DFT results

Task: estimate the G0W0 with the Bethe-Salpeter equation (from r2SCAN) result for orthorhombic CsPH2 (Cmcm, no. 63) (remark: estimated for the indirect exciton, with the direct one at 3.48 eV).
Answer: calculated E_g^opt (G0W0+BSE) 3.18 eV

Q: What does PET-OMat-S (machine-learned potential) give for beta-Si3N4 (started as P63/m)?
A: The formation energy per atom is -1.16 eV atom⁻¹.
Experiment gives it a formation enthalpy of -828 kJ/mol (powder, 298.15 K, fluorine combustion calorimetry).

Q: What does DFT (r2SCAN) give for hexagonal ZrTlSe2 (P63/mmc, no. 194)?
A: The density is 7.09 g/cc, the crystal binding energy relative to isolated atoms is 4.39 eV atom⁻¹ and the density of states at the Fermi level is 0.59 per eV per atom.

Task: estimate the DFT-PBEsol result for α-AlH3.
Answer: formation energy per atom -0.03 eV atom⁻¹
As measured, it has a formation enthalpy of -0.0298 eV/atom (hexagonal, 298 K).